Calculated properties

Task: estimate the r²SCAN result for LaMg11 (space group I41/amd).
Answer: electrons per atom (filled shells, La 5d) 3.0, band centre from the Fermi level (filled shells, La 5d) -1.25 eV, electrons per atom (filled shells, La 4f) 0.1 and band centre from the Fermi level (filled shells, La 4f) -0.90 eV

Task: estimate the MACE-MPA-0 (machine-learned potential) result for Na2CdGeS4 (space group I-4).
Answer: bulk modulus 28 GPa

Task: estimate the r²SCAN result for Gd2Zn6Ge3 (space group P-62m).
Answer: states at the Fermi level 0.14 per eV per atom

Q: What does r²SCAN give for MnRhAs (space group P-62m)?
A: The largest atomic moment is 3.94 μB, the magnetisation is 0.00 T, the size of the spin polarisation at Fermi level is 0.00 % and the lead of parallel spins over the best other order is -15 meV per magnetic atom.
In experiments on it, the ordered moment is 3.55 μB (for Mn, roughly, at 6 K, by neutron diffraction).

Task: estimate the r2SCAN on a learned potential's paths result for vacancy-mediated oxygen self-diffusion in BaSrTi2O6 (BST50) (space group I4mm) (ion charge: -2, path: the easiest that leads in all three directions).
Answer: migration barrier in all three directions 0.60 eV

Q: What does r²SCAN give for ZrCu9In2 (space group R-3m)?
A: The resistivity times mean free path along worst axis is 16.2 ×10⁻¹⁶ Ω m².

Q: What does r²SCAN give for Ca4N2S (space group Cmcm)?
A: The electronic permittivity is 5.62, the ionic permittivity is 13.9, the refractive index is 2.37, the birefringence is 0.044, the reflectance below the gap is 0.165 and the electronic polarisability is 19.2 Å³ per formula unit.

Q: What does r2SCAN with HSE06 band edges give for the SiGe (110)/Ti3Cu4 interface (remark: this method failed its lab check)?
A: The electron barrier is 0.55 eV and the hole barrier is 0.48 eV.

Q: What does r2SCAN+rVV10 give for the Ir (001)–TiO2 (101) (rutile type) interface (remark: this method failed a lab check: a work of adhesion's change between two substrates)?
A: The work of separation is 2.13 J/m², the work of adhesion (at most twice the metal's surface energy) is 2.13 J/m² and the contact angle is 114 degrees.

Task: estimate the r2SCAN+rVV10 result for Pb2Cu3Cl8 (space group C2/m).
Answer: volume 23.9 Å³ per atom

Q: What does r2SCAN+U give for orthorhombic perovskite dysprosium cobaltite?
A: The distance to the next valence band is 0.00 eV.

Q: What does HSE give for MnFe(PO4)2 (space group Pmc21)?
A: The theoretical band gap is 2.88 eV.

Task: estimate the r²SCAN result for Mn5Si2 (space group P41212).
Answer: states at the Fermi level 0.62 per eV per atom

Q: What does HSE give for the complex formed by a nitrogen-for-oxygen substitution and a zinc-for-gallium substitution in beta-gallium oxide (remark: N_O–Zn_Ga(+1) is lower with its parts further apart; N_O–Zn_Ga(+1) has rearranged away from the named sites; the host may rearrange around N_O–Zn_Ga(+1))?
A: The transition level above valence band (+2/+1) is 1.44 eV, the transition level below conduction band (+2/+1) is 2.75 eV, the transition level above valence band (+1/0) is 1.74 eV and the transition level below conduction band (+1/0) is 2.44 eV.

Task: estimate the SevenNet-l3i5 (machine-learned potential) result for Cu2ZnSiO4 (space group I-4).
Answer: lowest optical phonon at the zone centre (negative if imaginary) -94.09 cm⁻¹

Task: estimate the r²SCAN result for ScVRu2 (space group P4/mmm).
Answer: states at the Fermi level 0.42 per eV per atom

Task: estimate the r2SCAN+rVV10 result for MnMoS4 (manganese tetrathiomolybdate) (space group Cmm2).
Answer: largest spin moment within a sphere 2.12 μB

Task: estimate the r2SCAN with HSE06 band edges result for a nitrogen-for-oxygen substitution in Ba7Zr(BO3)6 (space group R-3) (18f site, fractional coordinates 0.04, 0.15, 0.38).
Answer: emission width at 300 K (electron capture at charge 0) 0.75 eV

Q: What does r²SCAN give for Tl2Lu3Cu5S8 (space group Cm)?
A: The volume is 19.6 Å³ per atom.

Q: What does HSE give for Sc4NS (space group C2/m)?
A: The theoretical band gap is 0.00 eV.

Task: estimate the r²SCAN result for LiNb3O8 (lithium triniobate) (space group P1).
Answer: lattice constant a 3.835 Å, lattice constant b 6.748 Å and lattice constant c 6.766 Å

Q: What does r2SCAN+rVV10 give for ThH2Cl2 (space group R-3m)?
A: The mean Bader basin volume (Th) is 18.6 Å³, the mean Bader basin volume (H) is 5.8 Å³ and the mean Bader basin volume (Cl) is 29.7 Å³.

Q: What does r2SCAN+U give for LiLa4NiO8 (space group Cmmm)?
A: The percent change of axes for 1 percent of volume (a) is 0.36, the percent change of axes for 1 percent of volume (b) is 0.27 and the percent change of axes for 1 percent of volume (c) is 0.37.

Q: What does r2SCAN+U give for Cu3Co4ZrO12 (space group Im-3)?
A: The log moment slope with log volume is 6.16 and the hydrostatic bulk modulus is 251 GPa.